Simulation summary

With r2SCAN+rVV10, we obtain for LaGaO3 [Pcca] a volume of 14.0 Å³/atom. In experiments on LaGaO3 (Pnma), the volume is 11.74 Å³/atom (diffraction). With HSE06+D3(BJ), we obtain for Cu2SbAsS8 [C2] a volume of 23.5 Å³/atom. Calculations on SrMg2Pt2 [I4/mmm] with r2SCAN yield a volume of 21.6 Å³/atom. With r2SCAN, we obtain for CsK2LiGe2Si2 [P2_12_12_1] a volume of 31.0 Å³/atom. With rVV10, we obtain for C8H10P2 [P2_1/c] (at 2 GPa) a volume of 9.4 Å³/atom. With HSE06, we obtain for Ti2GaSn [I-4m2] a volume of 17.4 Å³/atom. With PBEsol, we obtain for Mn2Hg2SeTe3 [P3m1] (remark: not the ground state) a volume of 31.0 Å³/atom. With r2SCAN+U, we obtain for Y2FeCrO6 [P2_1/c] a volume of 11.1 Å³/atom. With r2SCAN, we obtain for FeNi8Pt2 [C2/m] a volume of 11.6 Å³/atom. Calculations on B2 RhAl (+1.5% biaxial strain in the (001) plane) with PBEsol yield a volume of 13.5 Å³/atom. With r2SCAN, we obtain for RbY(SeO3)2 [Pnma] a volume of 17.6 Å³/atom. As measured, it has a volume of 17.33 Å³/atom (298 K, diffraction). Calculations on Tl4CaU3O12 [Im-3m] with r2SCAN yield a volume of 16.3 Å³/atom.